## Fe2VS3 (C2/c)
r²SCAN results
mean atomic volume: 15 Å^3/atom

## Na3IrF6 (R-3)
r²SCAN+rVV10 results
formation energy: -2.5 eV/atom

## Tl3BO3 (P63/m)
r²SCAN+rVV10 results
calculated density: 8.26 g/cc
E_hull (compound itself excluded from the hull): -38 meV per atom
energy of cohesion: 4.59 eV/atom

## bcc Nd, non-spin-polarized
GGA-PBE results
mean atomic volume: 36 Å^3/atom
experiment: Nd (P63/mmc): volume = 34.18 Å³/atom (diffraction)

## AlB2-type ZrB2
GGA-PBE results
mean atomic volume: 10 Å^3/atom
experiment: volume = 10.18 Å³/atom (diffraction)

## XeIBr (P21/c)
r²SCAN+rVV10 results
electric field gradient Vzz at the I site: 167.06 10²¹ V/m²
EFG asymmetry parameter η at I: 0.11
highest ¹²⁷I nuclear quadrupole resonance (NQR) frequency: 831.8 MHz

## InP incorporating 15% AlP and 10^18.3 magnesium atoms per cm³, grown at 720 °C with anion share 0.75 under a hydrogen pressure of 10^−1 bar and subsequently heat-treated at 550 °C
HSE (33% exact exchange) defect energies in mass action results
remark: in holes, at the solubility limit
log10 of the maximum achievable doping in cm⁻³: 17.38

## Tl2Zr(BO3)2 (P63)
r²SCAN+rVV10 results
rigidity modulus: 21 GPa
elastic modulus: 53 GPa

## cubic BaCl2 (Fm-3m)
LDA results
average electron effective mass: 0.87 m_0

## Ti2Co4TlIn (R-3m)
r²SCAN results
mean atomic volume: 14 Å^3/atom

## WSiC2 (P3m1)
GGA-PBEsol results
lowest zone-centre optic mode frequency (negative when imaginary): 147.3 cm^-1

## MgIn3 (Pm-3m)
r²SCAN results
electrical resistivity at 300 K: 9 uOhm cm

## AlB2-type NbB2 (P6/mmm), Zr substituting for Nb, 1 in 8
r²SCAN+D3(BJ)-ATM results
substitution energy E_sub: -0.9 eV

## AgP3 (I-42d)
HSE06 results
calculated band gap Eg: 1.2 eV

## Li8Sb2Te (I4/mmm)
GGA-PBEsol results
calculated density: 3.47 g/cc

## NaCaScF6 (P-6)
HSE06 results
calculated band gap Eg: 8.8 eV

## MgZnCl4, Cu substituting for Zn in a sheet, 25% Cu
GGA-PBE results
cell spin magnetic moment: 1 Bohr magnetons
largest on-site spin moment: 0.524 Bohr magnetons

## WNbCSi (P3m1)
GGA-PBEsol results
bulk elastic modulus: 253 GPa

## SrCaPd2H4 (P4mm)
r²SCAN results
minimum over directions of the r2SCAN phonon-limited resistivity ρ at 300 K: 6.95 uOhm cm

## Fe9Si3O16 (C2)
r²SCAN results
max. atomic moment: 3.54 Bohr magnetons
saturation magnetization: 1.17 T
lowest energy among non-FM spin configurations, referenced to FM: -82 meV per magnetic atom

## NaMg5 (P-62m)
PET-OMAD-S (machine-learned potential) results
vt (polycrystal): 3.091 km s⁻¹
θD from the mean sound velocity: 356.1 K

## MgSiS3, two-dimensional structure
r²SCAN results
DOS within ~0.2 eV of EF: 0.318 states/eV per atom

## CsAlSiO4 (P63)
r²SCAN results
self-trapping energy of the hole polaron: 0.56 eV
separation between the STH level and the top of the valence band: 1.71 eV

## fcc Au, (110) plane strained biaxially by -1.5%
GGA-PBEsol results
DOS within ~0.2 eV of EF: 0.284 states/eV per atom
average vF: 13.46 10⁵ m/s
orientationally averaged unscreened plasma frequency: 8.941 eV
ρ0λ averaged over transport directions: 8.373 10⁻¹⁶ Ω m²
⟨σ∥⟩ (tension positive): -0.850 GPa
experiment: unstrained Au (Fm-3m): plasma energy = 9.03 eV (Drude fit by eye to infrared optical constants)